Task: estimate the SCAN result for bismuth iron aluminum oxide (BiFe2AlO6) (space group R3, rhombohedral) ((0001) in-plane biaxial strain of -2.4%).
Answer: harmonic mean of the directional hole effective masses 1.495 mₑ and largest atomic spin magnetic moment 3.962 Bohr magnetons

Task: estimate the PBEsol+D3(BJ) result for B2 AgMg (space group Pm-3m, cubic) (in the unit cell of MgHg).
Answer: DOS near EF (about ±0.2 eV) 0.299 states/eV per atom and average vF 12.54 10⁵ m/s

Q: What does r2SCAN give for calcium vanadium oxide (Ca3V2O8) (space group R-3m, rhombohedral)?
A: The volume is 12.8 A^3/atom.

Q: What does PBEsol give for the Rh-Pt compound RhPt3 (space group Pm-3m, cubic)?
A: The bulk elastic modulus is 291 GPa.

Task: estimate the PBE result for B2 AuZn (space group Pm-3m) (+1% uniaxial strain along [111]).
Answer: wavenumber of the lowest-lying optical phonon at the Brillouin zone centre (negative if imaginary) 145.8 1/cm

Task: estimate the r2SCAN+U result for lithium chromium rhenium oxide (Li2CrReO6) (space group R3, rhombohedral).
Answer: computed smallest direct gap 1.45 eV

Q: What does PBEsol+DMFT at 600 K, paramagnetic give for Mn(HCO3)2 (space group P2_1/c, monoclinic) (double counting: following, kelvin: 600)?
A: The computed energy gap of the paramagnetic state from dynamical mean-field theory is 4.7 eV, the largest screened local moment along one axis from paramagnetic DMFT is 4.9 Bohr magnetons and the highest DMFT-calculated instantaneous local moment along the quantization axis is 4.86 Bohr magnetons.

Q: What does r2SCAN give for copper arsenide (Cu2As) (space group P4/nmm, tetragonal)?
A: The enthalpy of formation is 0.01 eV atom⁻¹.

Task: estimate the PBE result for the Cs-Pd-Sn compound Cs4Pd2Sn9 (space group P4, tetragonal).
Answer: theoretical density 4.88 g/cc, ΔE vs. competing phases 88 meV per atom and cohesive energy 2.84 eV atom⁻¹

Task: estimate the r2SCAN result for the Nb-Ni-Al compound NbNiAl (space group Cmcm, orthorhombic) (remark: the magnetic order is undecided).
Answer: magnetic moment per atom 0.28 μB per atom

Q: What does LDA give for a sheet of HfSe2 (space group P63/mmc) (1 layer)?
A: The computed smallest valence-to-conduction band gap at the same k-point is 1.132 eV.
When bulk HfSe2 (1T, P-3m1) is measured, the smallest direct gap is 2.02 eV (reflectivity).

Task: estimate the r2SCAN+rVV10, from the Fermi surface result for the Cs-Pd-Bi compound CsPd4Bi5 (space group P-6m2, hexagonal).
Answer: direction-averaged plasma frequency 3.74 eV